compound & space group & system & theory & remark & result & experimental value \\
\hline
KAg3Se2 & P-3m1 & - & r2SCAN & - & lowest q = 0 optical phonon frequency ν$_{opt}$ (minus sign if imaginary) 38.79 cm⁻¹; lattice thermal conductivity (κ$_{xx}$ + κ$_{yy}$ + κ$_{zz}$)/3 at 300 K 0.552 W m-1 K-1; κ$_{ph}$(300 K) perpendicular to the c axis 0.703 W m-1 K-1; c-axis κ$_{lat}$ at 300 K 0.250 W m-1 K-1; lattice thermal conductivity (κ$_{xx}$ + κ$_{yy}$ + κ$_{zz}$)/3 at 300 K with one isotope per element 0.553 W m-1 K-1 & KAg3Se2 (C2/m): thermal conductivity 0.4 W/(m K) (295 K, approximate value from the abstract) \\
HgHfI$_6$ & R$\bar{3}$, rhombohedral & - & LDA & - & lowest q = 0 optical phonon frequency ν$_{opt}$ (minus sign if imaginary) 28.61 cm⁻¹ & - \\
ordered CdSe$_{0.25}$S$_{0.75}$ & Pmn2$_1$, orthorhombic & Ho-for-Cd substitution (HoCd), at (0, 0.16, 0) on Wyckoff site 2a, growth optimized to form this defect & r2SCAN+rVV10 with HSE06 band edges & - & defect formation energy E^f for a mid-gap Fermi level 0.34 eV & - \\
ordered Sr$_{0.25}$Ca$_{0.75}$Te & Cmmm, orthorhombic & Nd-for-Ca substitution (NdCa), site multiplicity 2, Wyckoff letter b, coordinates 0.5, 0, 0 & HSE06 & 4f levels left out & (+/0) level relative to the valence band maximum 2.12 eV; (+/0) level's depth below the conduction band minimum 0.19 eV & - \\
SrLaO$_2$I & Cmcm, orthorhombic & - & r2SCAN+rVV10 & - & iodine 5p occupation number per atom 5.5; DOS-weighted average of E − E$_{VBM}$ over occupied I 5p states -1.76 eV & - \\
InGaAs (In fraction 0.75)/In$_{0.1875}$Al$_{0.8125}$As$_{0.8125}$Sb$_{0.1875}$ heterojunction on AlAs$_{0.25}$Sb$_{0.75}$(001) & - & - & HSE06+SOC & - & conduction band offset E$_c$(In$_{0.1875}$Al$_{0.8125}$As$_{0.8125}$Sb$_{0.1875}$) − E$_c$(In$_{0.75}$Ga$_{0.25}$As) 1.00 eV; valence band offset E$_v$(In$_{0.75}$Ga$_{0.25}$As) − E$_v$(In$_{0.1875}$Al$_{0.8125}$As$_{0.8125}$Sb$_{0.1875}$) 0.122 eV; computed bandgap of In$_{0.75}$Ga$_{0.25}$As 0.319 eV; computed bandgap of In$_{0.1875}$Al$_{0.8125}$As$_{0.8125}$Sb$_{0.1875}$ 1.44 eV & - \\
MgYCo$_4$ & F$\bar{4}$3m, cubic & - & r2SCAN & - & lowest q = 0 optical phonon frequency ν$_{opt}$ (minus sign if imaginary) 134.8 cm⁻¹ & - \\
C$_{12}$H$_{15}$BN$_2$ & P2$_1$/m, monoclinic & - & r2SCAN+rVV10 & - & band gap pressure coefficient -187 meV/GPa; computed volumetric deformation potential of the energy gap 1.97 eV; computed dE_g^dir/d ln V 1.54 eV; bulk modulus −V(∂P/∂V) 10.5 GPa & - \\
Y3Mg3PtZn2 & P-62m & (11-20) surface, ending in half a plane of Mg over 2 Mg and, on the other side, ending in half a plane of Mg over 2 Y & r2SCAN & - & avg. surface energy γ$_s$ 1.15 J/m^2; mean tensile surface stress τ (in-plane average) 1.0 N/m & - \\
C$_{16}$H$_6$S$_6$ & C2/c, monoclinic & - & rVV10 & - & volume 12.6 Å³ per atom & volume 12.73 Å³/atom (160 K, diffraction) \\
(0001)-oriented Au$_2$ZnGa$_2$ surface & P6$_3$/mmc, hexagonal & - & r2SCAN & - & specific surface energy 0.77 J/m^2 & - \\
Ta$_6$Cu$_3$Ag & Amm2, orthorhombic & - & r2SCAN & - & lowest q = 0 optical phonon frequency ν$_{opt}$ (minus sign if imaginary) 63.75 cm⁻¹ & - \\
ordered CaIn$_{0.5}$Ga$_{0.5}$N & P4mm, tetragonal & pressure: 9 GPa & AM05 & - & volume 15.3 Å³ per atom & - \\
CaYV$_2$O$_6$ & Pc, monoclinic & - & r2SCAN+U & - & net magnetization 0.00 μ_B/atom & - \\
Sc$_4$Ni$_3$Au & R$\bar{3}$m, rhombohedral & - & r2SCAN & - & CIELAB lightness 65; a* 5; b* coordinate in CIELAB colour space -1; C* (CIELAB color) 5 & - \\
Al$_3$AsSb$_2$ & I$\bar{4}$m2, tetragonal & -3.6% (001) biaxial strain & optB86b-vdW & - & E$_{strained}$ − E$_{unstrained}$ 20.69 meV atom⁻¹; average in-plane stress (σ$_{xx}$ + σ$_{yy}$)/2 (tensile > 0) -3.485 GPa & - \\